Within DFT-r2SCAN, Ba6ZrO8 in Fm-3m is found to have a calculated bandgap energy of 3.02 eV.
Within RPBE, Sn3Sc5 in P63/mcm, #193 is found to have a V/N of 24.3 A^3/atom. In experiments on it, the volume is 22.85 Å³/atom (diffraction).